First-principles data

ZrTiSi (space group P4/nmm) / PBEsol+DMFT / Sommerfeld constant 5.124 mJ/(mol K²)
CaLaCo4As4 (space group P4/mmm) / PBEsol+DMFT / Sommerfeld constant 66.59 mJ/(mol K²)
Co2RuScC (space group P4/mmm) / PBEsol+DMFT / Sommerfeld constant 16.505 mJ/(mol K²)
K2ScRuO6 (space group Fm-3m), on the lattice of K2LaRuO6 / PBEsol+DMFT / Sommerfeld constant 18.64 mJ/(mol K²)
Ni2Se (space group Cmcm) / PBEsol+DMFT / Sommerfeld constant 12.324 mJ/(mol K²)
NbTaAsN (space group Pmm2) / PBEsol+DMFT / Sommerfeld constant 0.456 mJ/(mol K²)
delafossite PdCoO2 (space group R-3m), at 10 GPa / PBEsol+DMFT / Sommerfeld constant 1.240 mJ/(mol K²); vs lab value: PdCoO2 (R-3m) at ambient pressure: Sommerfeld coefficient 1.28 mJ/(mol K²)
AlZnNiZr (space group P-6m2) / PBEsol+DMFT / Sommerfeld constant 3.648 mJ/(mol K²)
Co3V (space group I4/mmm) / PBEsol+DMFT / Sommerfeld constant 24.476 mJ/(mol K²)
PdHf3O (space group Cmcm) / PBEsol+DMFT / Sommerfeld constant 6.730 mJ/(mol K²)
Ni2MoZrGe4 (space group P4mm) / PBEsol+DMFT / Sommerfeld constant 17.496 mJ/(mol K²)
Fe4Co3PdB4 (space group Amm2) / PBEsol+DMFT / Sommerfeld constant 121.0 mJ/(mol K²)
Co2LaBGe (space group I4mm) / PBEsol+DMFT / Sommerfeld constant 8.830 mJ/(mol K²)
LaNiZn (space group P-62m) / PBEsol+DMFT / Sommerfeld constant 6.066 mJ/(mol K²)
SrHfPd2 (space group P4/mmm) / PBEsol+DMFT / Sommerfeld constant 5.112 mJ/(mol K²)
Fe8Si (space group I4/mmm) / PBEsol+DMFT / Sommerfeld constant 61.137 mJ/(mol K²)
V6CO2 (space group P-31m) / PBEsol+DMFT / Sommerfeld constant 25.200 mJ/(mol K²)
rock salt NbC, -1% biaxial strain in the (110) plane / PBEsol+DMFT / Sommerfeld constant 1.788 mJ/(mol K²); vs lab value: unstrained NbC (Fm-3m): Sommerfeld coefficient 2.6 mJ/(mol K²) (low-temperature specific heat)
Zr8Co2N (space group C2/m) / PBEsol+DMFT / Sommerfeld constant 29.71 mJ/(mol K²)
CoLaAs2 (space group P4/nmm) / PBEsol+DMFT / Sommerfeld constant 9.428 mJ/(mol K²)
cubic Ti3Sb / PBEsol+DMFT / Sommerfeld constant 22.536 mJ/(mol K²)
Zn3NiAl4 (space group P4/mmm) / PBEsol+DMFT / Sommerfeld constant 7.296 mJ/(mol K²)
Au2Mo (space group Cmcm), on the lattice of MoPd2 / PBEsol+DMFT / Sommerfeld constant 6.561 mJ/(mol K²)
Al6CoLa (space group P4/mmm) / PBEsol+DMFT / Sommerfeld constant 8.384 mJ/(mol K²)